Task: estimate the r²SCAN+rVV10 result for orthorhombic MoS4W in Amm2.
Answer: calculated change in the smallest direct energy gap per unit volumetric strain 0.11 eV and modulus of hydrostatic compression 36.9 GPa

Task: estimate the DFT-r2SCAN result for Li5La5Si4N12 in P-4b2.
Answer: calculated change in the smallest direct energy gap per unit volumetric strain 0.01 eV and modulus of hydrostatic compression 138 GPa

Q: What does r²SCAN+rVV10 give for trigonal Mo2Se3Te in P3m1?
A: The calculated change in the smallest direct energy gap per unit volumetric strain is -1.38 eV and the modulus of hydrostatic compression is 37.9 GPa.

Q: What does DFT-r2SCAN give for α-copper(II) orthovanadate in P-1?
A: The calculated change in the smallest direct energy gap per unit volumetric strain is 2.06 eV, the normalized volume derivative of the magnetic moment, (V/M)(dM/dV) is 0.11 and the modulus of hydrostatic compression is 48.0 GPa.
In experiments on Cu3V2O8 (P-1), the bulk modulus is 52 GPa (high-pressure synchrotron X-ray diffraction).

Q: What does DFT-r2SCAN give for cubic copper(III) fluoride in Im-3?
A: The calculated change in the smallest direct energy gap per unit volumetric strain is -0.98 eV, the normalized volume derivative of the magnetic moment, (V/M)(dM/dV) is -0.38 and the modulus of hydrostatic compression is 62.2 GPa.

Task: estimate the r²SCAN+rVV10 result for orthorhombic Ge2S3 in Pnma.
Answer: calculated change in the smallest direct energy gap per unit volumetric strain 1.54 eV and modulus of hydrostatic compression 24.5 GPa

Q: What does DFT-r2SCAN give for hexagonal gallium phosphite in P6_3/m?
A: The calculated change in the smallest direct energy gap per unit volumetric strain is -1.32 eV and the modulus of hydrostatic compression is 30.1 GPa.